DFT (PBEsol) run on MgLa₂MoO₆ (space group R3̄) finished: volume = 12 Å³/atom
DFT (r2SCAN) run on CuAu₅Ga₂ (space group Pbam) finished: volume = 17 Å³/atom
DFT (r2SCAN) run on YMnCo₄ (space group F4̄3m) finished: volume = 14 Å³/atom
DFT (LDA) run on NaYRuH6 (space group F-43m) finished: volume = 9 Å³/atom
r²SCAN+U+rVV10 run on Cs₂MnCl₅ (space group I4mm) finished: volume = 33 Å³/atom
DFT (r2SCAN) run on In₃S₄ (space group P4̄3m) finished: volume = 28 Å³/atom; vs measured: In3S4 (Fd-3m): volume 22.02 Å³/atom (diffraction)
MACE-MPA-0 (machine-learned potential) run on Li₂ZrO₃ (space group Cmmm) finished: volume = 11 Å³/atom
DFT (LDA) run on AgSnZnMnSe4 (space group C2), spins parallel finished: volume = 25 Å³/atom
r²SCAN+rVV10 run on Ba₃BPS₇ (space group Pnma) finished: volume = 26 Å³/atom; vs measured: volume 25.57 Å³/atom (298 K, diffraction)
PET-OMat-S (machine-learned potential) run on InGa2P3 (space group Imm2) finished: volume = 23 Å³/atom
r²SCAN+rVV10 run on Au₂SbTe₂ (space group P3̄m1) finished: volume = 25 Å³/atom
r²SCAN+rVV10 run on KNa₂AcBi₂Se₆ (space group C2/m) finished: volume = 29 Å³/atom
DFT (PBEsol) run on cubic perovskite CaVO₃ (remark: doubtful) finished: volume = 11 Å³/atom
N12 run on VCuSn2 (space group P4/mmm) (remark: not the ground state; doubtful) finished: volume = 17 Å³/atom
DFT (r2SCAN) run on K2NiF4-type Rb2ZnF4 (space group I4/mmm) finished: volume = 17 Å³/atom
DFT (LDA) run on C10H6N4O4 (space group Fmmm), at 0.5 GPa finished: volume = 9 Å³/atom; vs measured: C10H6N4O4 (Fmmm) at ambient pressure: volume 9.86 Å³/atom (293 K, diffraction)